Task: estimate the PBEsol+D3(BJ) result for BeZnSe2 [Pmc2_1, #26].
Answer: theoretical minimum direct energy gap 2.248 eV

Task: estimate the r2SCAN+rVV10 result for Sr3Y2UP6 [C2/m, #12] (T = 300 K).
Answer: median mean free path Λ of thermal energy carriers 84 nm, median velocity of the phonons responsible for heat conduction 2.6 km/s and median phonon scattering time for heat-carrying modes 31 ps

Q: What does r2SCAN+rVV10 give for amorphous S0.5Ge0.24Te0.18Sb0.08 (remark: a learned potential made the glass)?
A: The high-frequency relative permittivity (ε∞) is 6.86 and the static permittivity εs is 12.1.

Q: What does r2SCAN+rVV10 give for Rb2Ni2UTe4 [P-1]?
A: The effective mass of electrons is 2.40 m0.

Task: estimate the HSE06 + SOC result for n-type carriers in β-ZnB4O7.
Answer: Seebeck coefficient α for a doping density of 1e+18/cm³ at 900 K -591 μV K⁻¹, Seebeck coefficient α for a doping density of 1e+19/cm³ at 900 K -394 μV K⁻¹, Seebeck coefficient α for a doping density of 1e+20/cm³ at 900 K -207 μV K⁻¹ and Seebeck coefficient α for a doping density of 1e+21/cm³ at 900 K -85 μV K⁻¹

Task: estimate the r2SCAN result for Mg3Ga4Al2 [C2/m, #12].
Answer: unscreened intraband plasma energy 4.94 eV, minimum Drude plasma frequency over polarization directions 3.76 eV, lowest plasmon energy 13.61 eV, solar absorptivity of the opaque material 35 %, T_vis of a 10 nm film 8 % and hyperbolic bandwidth 0.00 eV

Task: estimate the r2SCAN result for Mg3Rh2Pt [P4/mmm, #123].
Answer: volume 14.9 A^3/atom

Q: What does r2SCAN give for Sr2MgGa4Ge3 [P-4m2]?
A: The Drude plasma frequency is 3.73 eV, the root-mean-square Fermi velocity is 5.36 ×10⁵ m/s, the figure of merit ρ0λ is 20.9 ×10⁻¹⁶ Ω m², the lowest Drude plasma frequency is 3.21 eV, the largest principal plasma frequency is 3.96 eV and the ρ0λ along the best axis is 19.7 ×10⁻¹⁶ Ω m².

Task: estimate the r2SCAN result for CaAl2Si6O16 [P1, #1] (remark: signs depend on the cell's orientation).
Answer: piezoelectric stress coefficient e21 -0.18 C/m², piezoelectric stress coefficient e22 -0.38 C/m², piezoelectric stress coefficient e23 -0.25 C/m², piezoelectric stress coefficient e24 0.01 C/m², piezoelectric stress coefficient e25 -0.01 C/m² and piezoelectric stress coefficient e26 -0.05 C/m²

Q: What does r2SCAN give for a Sc-on-Ti substitution (Sc_{Ti}) in K2TiAs2 [Ibam, #72] (substituted fraction x = 1/6)?
A: The theoretical max. energy gap near EF is 0.647 eV and the theoretical energy of the lowest unoccupied state relative to the highest occupied state is 0.000 eV.

Task: estimate the HSE06 result for TbCl2F [C2/c] (remark: 4f levels left out).
Answer: theoretical energy band gap 6.30 eV

Q: What does r2SCAN give for the (110) surface of Mg8Pd [I4/mmm, #139] (terminated by 2 Mg over Mg)?
A: The outward shift δz of outer Mg atoms with respect to mid-slab is 0.20 angstrom.

Task: estimate the r2SCAN+rVV10 result for InSbS [C2/m, #12] (T = 600 K).
Answer: frequency at 50% cumulative lattice thermal conductivity 34 cm^-1 and frequency at 90% cumulative lattice thermal conductivity 81 cm^-1

Q: What does r2SCAN give for Sr4Ca4Mg [I4/mmm]?
A: The 11 component of the elastic stiffness tensor in Voigt notation is 29.5 GPa, the 12 component of the elastic stiffness tensor in Voigt notation is 2.6 GPa, the 13 component of the elastic stiffness tensor in Voigt notation is 13.2 GPa, the 33 component of the elastic stiffness tensor in Voigt notation is 19.3 GPa, the 44 component of the elastic stiffness tensor in Voigt notation is 11.9 GPa and the 66 component of the elastic stiffness tensor in Voigt notation is 0.7 GPa.

Task: estimate the r2SCAN+rVV10 result for GeSi2As3 [C2/m, #12].
Answer: germanium electric field gradient (Vzz) -3.34 ×10²¹ V/m², electric field gradient asymmetry η at the germanium nucleus 0.45, magnitude of CQ(Ge) 15.8 MHz and highest ν_NQR(Ge) 2.59 MHz

Q: What does r2SCAN give for Pd2RhSe2 [Ibam, #72]?
A: The ε″ (interband, 3 eV) is 13 and the ε″ (interband, 5 eV) is 5.3.

Task: estimate the HSE06 result for K2PrCl5 [Pnma, #62] (remark: 4f levels left out).
Answer: theoretical energy band gap 6.07 eV

Task: estimate the PBEsol, on the structure from r2SCAN, of the electrons alone, at long wavelengths result for Ca3VO6 [Cmc21].
Answer: PBEsol refractive index 3.362 and birefringence Δn calculated with PBEsol 3.302

Task: estimate the HSE06 result for Lu7YO12 [I2_12_12_1, #24].
Answer: theoretical minimum direct energy gap 5.36 eV, theoretical band gap with SOC 5.33 eV and theoretical smallest direct gap including spin–orbit coupling (SOC) 5.33 eV

As measured, Al2Se3 (defect wurtzite, P63mc) has a band gap of 3.1 eV (300 K).
Q: What does r2SCAN+rVV10 give for Al2Se3 [Cmc2_1, #36] (spin polarization neglected)?
A: The theoretical minimum direct energy gap is 1.10 eV.

Q: What does r2SCAN give for Ge3Si2O(PO4)6 [P-31c, #163] (T = 600 K)?
A: The frequency ω at which the normalized cumulative κL of 100 nm grains reaches 50% is 77 cm^-1 and the frequency ω at which the normalized cumulative κL of 100 nm grains reaches 90% is 316 cm^-1.

Q: What does r2SCAN give for NaRa4CuO4(CO3)2 [I-42m, #121]?
A: The ΔE_hull is 0.0 meV/atom, the E_coh is 5.25 eV atom⁻¹, the crystal density is 6.99 g/cm^3 and the formation energy with SOC is -2.218 eV atom⁻¹.

Task: estimate the r2SCAN+rVV10 with HSE06 band edges result for a missing Mg atom (v_{Mg}) in ordered Mg0.125Cd0.875Te [F-43m, #216] (in the growth environment that most promotes this defect) (remark: further charges may be stable).
Answer: defect formation energy with EF halfway between the VBM and CBM 1.18 eV

Task: estimate the r2SCAN result for the (100) surface of Ru2HfSi [Fm-3m, #225] (terminated by half a layer of Ru over HfSi, from the bulk band edges).
Answer: surface electron affinity (EA) 2.91 eV

Task: estimate the r2SCAN + SOC result for BaCaCr2O8 [P-3m1].
Answer: bandgap (r2SCAN, SOC included) 3.05 eV

Task: estimate the r2SCAN+rVV10 result for amorphous Si0.55Al0.27B0.11Ti0.07O1.81 (remark: a learned potential made the glass; the cells have voids).
Answer: average Al Born effective charge Z* 2.72 e, average B Born effective charge Z* 2.25 e, average O Born effective charge Z* -1.68 e, average Si Born effective charge Z* 3.26 e and average Ti Born effective charge Z* 3.79 e

Q: What does HSE06 give for Rb2PaNpO6 [P4/mmm, #123]?
A: The theoretical minimum direct energy gap is 3.03 eV.

Q: What does r2SCAN give for WBe22 [Fd-3m, #227]?
A: The heat of formation is -0.04 eV atom⁻¹.

Q: What does HSE06 + SOC give for CuNbO3 [P2_1/c, #14]?
A: The electrical conductivity per relaxation time σ/τ of the undoped material in its most conductive direction at 900 K is 0.00027 ×10¹⁸ per Ω m s, the electrical conductivity divided by relaxation time (undoped, second-best conducting axis, 900 K) is 0.00026 ×10¹⁸ per Ω m s and the smallest principal value of intrinsic σ/τ at 900 K is 0.00012 ×10¹⁸ per Ω m s.

Q: What does PET-MAD-S 1.6 (machine-learned potential) give for Y2SeO6 [I-42m, #121] (under biaxial strain of -2% in the (110) plane)?
A: The E_strained − E_unstrained is 8.931 meV/atom and the average of the two in-plane principal stresses (tension taken as positive) is -5.446 GPa.

Task: estimate the r2SCAN+rVV10 with HSE06 band edges result for Nb2O5 (100) [C2/c] deposited on AlF3 (0001) [R-3c].
Answer: valence band offset Ev(Nb2O5) − Ev(AlF3) 3.82 eV and conduction band offset Ec(Nb2O5) − Ec(AlF3) -2.82 eV

As measured, unstrained BP (F-43m) has a volume of 11.68 Å³/atom (diffraction).
Q: What does PET-OMAD-S+D3(BJ) (machine-learned potential) give for wurtzite BP [P6_3mc, #186] (under biaxial strain of +1.5% in the (10-10) plane)?
A: The volume is 11.6 A^3/atom.